DFT results

We ran SG4 on C7Si9 (space group R3m, No. 160) (remark: doubtful: it includes the strain energy of another functional's geometry) and found that its E_f is 0.42 eV/atom.
When Ba3MnAs3 (space group Cmce) is calculated with r2SCAN+rVV10, the E_f is -1.18 eV/atom.
Measurements on In4Te3 (Pnnm) find a formation enthalpy of -235.5 kJ/mol (powder, 298.15 K, bomb calorimetry of the reaction with Te to InTe). When the indium telluride In4Te3 (space group Pnnm, No. 58) is calculated with AM05, the E_f is -0.25 eV/atom.
We ran r2SCAN+U on the thallium copper fluoride TlCuF6 (space group R-3, No. 148) and found that its E_f is -1.79 eV/atom.
When C8H9CuF8N4Sb (space group P4/nmm, No. 129) is calculated with r2SCAN+rVV10, the E_f is -0.81 eV/atom.
We ran GGA-PBEsol on FeRuAl2 (space group P4/mmm) and found that its E_f is -0.49 eV/atom.
When the zirconium titanium sulfide ZrTi2S (space group Cmcm, No. 63) is calculated with r²SCAN, the E_f is -1.00 eV/atom.
When Zr4CoCu (space group P4/mcc) is calculated with r²SCAN, the E_f is -0.14 eV/atom.
When In5SbAlP7 (space group R3m, No. 160) is calculated with PET-MAD-S 1.6 (machine-learned potential), the E_f is -0.26 eV/atom.
When CuInTiSe2S (space group Cmcm) is calculated with r²SCAN, the E_f is -0.85 eV/atom.
When Zr4CN3 (space group Pm-3m, No. 221) is calculated with r²SCAN, the E_f is -1.74 eV/atom.
We ran r²SCAN on LiTlNd2Mo4O16 (space group C2/c, No. 15) and found that its E_f is -2.52 eV/atom.
We ran HSE on Mo7Si16AsO48 (space group P1, No. 1) and found that its E_f is -2.45 eV/atom.
We ran r²SCAN on intermetallic Pt2AgCu5 (space group P4/mmm, No. 123) and found that its E_f is -0.09 eV/atom.
We ran BEEF-vdW on the yttrium scandium gold germanide YScAu2Ge2 (space group P3m1, No. 156) and found that its E_f is -0.70 eV/atom.
When the lead manganese bromide PbMn5Br12 (space group C2/m, No. 12) is calculated with r2SCAN+U+rVV10, the E_f is -1.21 eV/atom.